{"compound": "Mg14CoMnO16", "space_group": "P4/mmm", "method": "r2SCAN+U", "formation energy relative to the convex hull [meV/atom]": 9, "ρ_calc [g/cc]": 3.90}
{"compound": "TiFeAl", "space_group": "Pnma", "method": "r2SCAN with spin–orbit coupling", "theoretical limit of the magnetic energy product (BH)_max [kJ/m³]": 13, "spin magnetization [T]": 0.26}
{"compound": "Cs₂KBiF₆", "space_group": "Fm3̄m", "method": "r2SCAN shifted to the HSE06 gap with spin–orbit coupling", "direct absorption edge (α = 10 μm⁻¹) [eV]": 5.43, "direct optical absorption coefficient α at λ = 589 nm [per μm]": 0.00, "limiting efficiency of a 0.5-micrometre-thick solar cell based on the direct absorption spectrum [%]": 0.0}
{"compound": "Mg₃Ag₃AuZn₂", "space_group": "P6̄2m", "method": "r2SCAN meta-GGA", "ε_2^inter(0.5 eV)": 69, "ε_2^inter(0.75 eV)": 72, "ε_2^inter(1 eV)": 71, "ε_2^inter(1.25 eV)": 47, "ε_2^inter(1.5 eV)": 28, "ε_2^inter(2 eV)": 13}
{"compound": "TiIr₂Cu", "space_group": "P4/mmm", "method": "r2SCAN meta-GGA", "bare intraband plasma frequency ħω_p [eV]": 4.49, "minimum principal-axis bare plasma energy ħω_p,min [eV]": 3.24, "lowest volume plasmon energy E_p [eV]": 23.18, "solar energy absorption of an opaque layer [%]": 37, "T_lum (film thickness 10 nm) [%]": 8, "hyperbolic window width [eV]": 0.00}
{"compound": "CsCl-type PdIn", "experiment": "formation enthalpy = -122.8 kJ/mol (powder, 320 K, liquid-tin solution calorimetry)", "method": "r2SCAN+D4", "heat of formation [eV/atom]": -0.58}
{"compound": "LiGa₂PSe₂", "space_group": "I4̄m2", "method": "DFT (PBEsol)", "CBM effective mass [m_0]": 0.15}
{"compound": "C12H24N3O12Tb", "space_group": "R3", "method": "r2SCAN+rVV10", "B_0 [GPa]": 20}
{"compound": "RbMo₂O₂F₉", "space_group": "P2/c", "method": "r2SCAN+rVV10", "principal EFG component V_zz at the Rb site [×10²¹ V/m²]": -0.77, "EFG asymmetry (Rb)": 0.06, "magnitude of the Rb quadrupole coupling constant [MHz]": 2.49, "highest nuclear quadrupole resonance frequency of rubidium [MHz]": 1.24, "principal EFG component V_zz at the Mo site [×10²¹ V/m²]": -1.40, "EFG asymmetry (Mo)": 0.94}
{"compound": "Sc₂Ir₂Zn", "space_group": "Immm", "method": "r2SCAN meta-GGA", "Sc 3d orbital occupancy per atom": 1.8, "occupied Sc 3d band center relative to the Fermi level [eV]": -2.58, "Ir 5d orbital occupancy per atom": 8.3, "occupied Ir 5d band center relative to the Fermi level [eV]": -2.79, "Zn 3d orbital occupancy per atom": 9.9, "occupied Zn 3d band center relative to the Fermi level [eV]": -7.27}
{"compound": "InSbGeTe₄", "space_group": "R3m", "system": "two-dimensional (2D) nanosheet, 2-layer", "method": "HSEsol", "theoretical minimum direct energy gap [eV]": 0.685}
{"compound": "K₂Li₂USe₄", "space_group": "C2/m", "method": "r2SCAN+rVV10", "nearest-neighbour Li–Se distance [Å]": 2.53, "nearest-neighbour U–Se distance [Å]": 2.83, "nearest-neighbour K–Se distance [Å]": 3.37}